MoSe2 (molybdenum diselenide) in No. 194 / HSE06 with spin-orbit coupling where it matters, averaged at 300 K / ⟨mh*⟩ (HSE06) 0.77 m_e [experiment: MoSe2 (P63/mmc): hole mass 0.6 m_e (monolayer, 80 K, micro-ARPES)]